Experimental results

By experiment, one obtains for LaCrO3 (Pnma, Z = 4) a volume of the unit cell of 235 Å³.
By experiment, one obtains for UCr2O6 (P-31m, Z = 1, diffraction) a volume of the unit cell of 100 Å³.